Values from experiment

According to lab measurements, Zn6Sb5 (R-3c, hexagonal axes, 66 atoms per cell, diffraction) has a unit cell volume of 1609 Å³.
According to lab measurements, CrSi (B20 (FeSi type), P213, Z = 4) has a unit cell volume of 98.61 Å³.
In the laboratory, Na3LiY3P3CO15F2 (P-42m, Z = 4, diffraction) shows a unit cell volume of 1392 Å³.
In the laboratory, PdAsS (P213, Z = 4) shows a unit cell volume of 210.5 Å³.
According to lab measurements, MnS (zinc blende, F-43m, 8 atoms per cell, diffraction reference card) has a unit cell volume of 177 Å³.
According to lab measurements, SiO2 (alpha-quartz, P3121, 9 atoms per cell, powder XRD) has a unit cell volume of 113.2 Å³.
In the laboratory, LaOs4B4 (NdCo4B4 type, P42/n, Z = 2, X-ray diffraction) shows a unit cell volume of 231.6 Å³.
According to lab measurements, Ti2O3 (corundum, R-3c, hexagonal axes, 30 atoms per cell, 296 K) has a unit cell volume of 313.6 Å³.
In the laboratory, NaCl (Fm-3m, Z = 4, X-ray diffraction) shows a unit cell volume of 178.5 Å³.
In the laboratory, YPbAu (F-43m, Z = 4, diffraction) shows a unit cell volume of 304.7 Å³.
According to lab measurements, ZnMn3O7(H2O)3 (chalcophanite, R-3, hexagonal axes, 120 atoms per cell, structure refinement) has a unit cell volume of 1022 Å³.
In the laboratory, Ba4Ge3S9Cl2 (hexagonal, P63, 36 atoms per cell) shows a unit cell volume of 1007 Å³.
In the laboratory, NdFe12B6 (SrNi12B6 type, R-3m, hexagonal axes, Z = 3, 298 K, metastable, alpha-Fe and Nd5Fe18B18 impurities) shows a unit cell volume of 600.9 Å³.
In the laboratory, AlP (F-43m, 8 atoms per cell) shows a unit cell volume of 163.1 Å³.
In the laboratory, Fe2O3 (corundum (alpha), R-3c, hexagonal axes, Z = 6, hexagonal setting, literature diffraction) shows a unit cell volume of 302.1 Å³.
In the laboratory, Nd (hexagonal close-packed, P63/mmc, 4 atoms per cell, 293 K) shows a unit cell volume of 136.7 Å³.
In the laboratory, FeGa3 (tetragonal FeGa3 type, P42/mnm, 16 atoms per cell, powder, X-ray diffraction) shows a unit cell volume of 257.1 Å³.
According to lab measurements, Ti2Fe (cubic, Fd-3m, 96 atoms per cell) has a unit cell volume of 1445 Å³.
According to lab measurements, C8H6ClN3O (P-1, 38 atoms per cell, 296 K, diffraction) has a unit cell volume of 413.5 Å³.
In the laboratory, KCrP2S7 (C2, 22 atoms per cell, diffraction) shows a unit cell volume of 509.6 Å³.
According to lab measurements, MgF2 (rutile, P42/mnm, 6 atoms per cell) has a unit cell volume of 65.1 Å³.
According to lab measurements, RbLiS (P4/nmm, Z = 2, diffraction) has a unit cell volume of 142 Å³.
According to lab measurements, VP2Pb2O9 (P21/c, Z = 4, 293 K, diffraction) has a unit cell volume of 763.6 Å³.
According to lab measurements, V3Ge (beta-W type (A15), Pm-3n, 8 atoms per cell) has a unit cell volume of 107.9 Å³.
In the laboratory, Ca3(CoO3)2 (R-3c, hexagonal axes, 66 atoms per cell, powder) shows a unit cell volume of 742.6 Å³.
In the laboratory, Cs5GeAs3 (Pnma, Z = 4, diffraction) shows a unit cell volume of 1410 Å³.
In the laboratory, FeS (P-62c, Z = 12, diffraction) shows a unit cell volume of 362.1 Å³.
According to lab measurements, Pb3O4 (P42/mbc, Z = 4) has a unit cell volume of 509.5 Å³.
According to lab measurements, Tm3Ru4Ge13 (Pr3Rh4Sn13 type, Pm-3n, 40 atoms per cell) has a unit cell volume of 712.1 Å³.
In the laboratory, Rb3Mo2Br9 (P63/mmc, Z = 2, diffraction) shows a unit cell volume of 878.5 Å³.
According to lab measurements, Fe2(SO4)3 (mikasaite, R-3, hexagonal axes, 102 atoms per cell) has a unit cell volume of 1262 Å³.
According to lab measurements, C3H7O2NS (P21/c, 56 atoms per cell, 298 K, diffraction) has a unit cell volume of 558.4 Å³.